Simulation summary

crystal  symmetry  case  theory  bulk elastic modulus [GPa]  lab value
Ta2NbPt3Al6  Cmmm  -  GGA-PBEsol  180  -
Ta2Co2RuIrZn2  P-4m2  -  r2SCAN meta-GGA  222  -
TiSbTe  Immm  -  r2SCAN meta-GGA  78  -
Ca2MgTe3  P-3m1  -  vdW-DF3-opt2  43  -
Co2Fe3P6TeO24  P1  -  r2SCAN+U  117  -
SrLaTiTaO4N2  P1  -  r2SCAN meta-GGA  162  -
TlCu4S3  P4/mmm  -  r2SCAN meta-GGA  56  -
MgZn4Se3Te2  R3m  -  PET-MAD-S 1.6 (machine-learned potential)  50  -
Zr5NbN6  P-6m2  -  SevenNet-l3i5 (machine-learned potential)  248  -
Ti3Pd4As4  Pm  -  r2SCAN meta-GGA  138  -
PdNi5  P-62m  on the lattice of MnNi5  GGA-PBEsol  280  -
La4AsTe3  R-3m  -  PET-MAD-S 1.6 (machine-learned potential)  58  -
CsRb5Au4I2  C2  -  GGA-PBEsol  11  -
FeOF  P4_2/m  -  r2SCAN+U  147  -
Mg3Pt2Ga4  C2/m  -  PET-OMat-S (machine-learned potential)  83  -
AgAlMo2O8  C2/c  -  r2SCAN meta-GGA  48  -
La6P3SeS2  C2/m  -  r2SCAN+rVV10  80  -
Ba2RhCu  R3m  -  r2SCAN+rVV10  22  -
Ag2ZrSn  P4/mmm  -  r2SCAN meta-GGA  101  -
La2Ir2Sn  C2/c  -  r2SCAN+rVV10  107  -
CsCl-type LaAg  -  -  r2SCAN meta-GGA  55  bulk modulus = 48.9 GPa (270 K, from measured elastic constants)
Mn3Ga9Si  P6_3/mmc  no spin  r2SCAN meta-GGA  118  -
SrScPt2Zn  I-4m2  -  GGA-PBEsol  94  -
SrCu2  P6/mmm  -  GGA-PBEsol  53  -
rock-salt NbN  -  -  rev-vdW-DF2  320  bulk modulus = 292 GPa (single crystal, from measured single-crystal elastic constants)
YIrGe  Pnma  -  r2SCAN+rVV10  149  -
C7H5AgN2  P21/c  -  r2SCAN+rVV10  22  -
C26H20Mn2N4O12P2  P-1  -  r2SCAN+rVV10  19  -
Ba24(BO3)8P7F  Cm  -  r2SCAN meta-GGA  46  -
GdPd2Si2  I4/mmm  -  r2SCAN meta-GGA  139  -
1T-TiTe2  P-3m1  -  r2SCAN meta-GGA  21  bulk modulus = 28.6 GPa (1T, CdI2-type trigonal, powder, high-pressure synchrotron XRD)
rock-salt CsH  Fm-3m  -  r2SCAN+rVV10  11  bulk modulus = 8 GPa (powder, high-pressure X-ray diffraction)